DFT results

According to HSE06, Ag3Te2 in P-3m1 has a cell volume per atom of 24.8 Å³/atom.
At the r²SCAN+rVV10 level, CuInSe2 in P2/m shows a cell volume per atom of 24.0 Å³/atom. In experiments on CuInSe2 (I-42d), the volume is 24.24 Å³/atom (diffraction).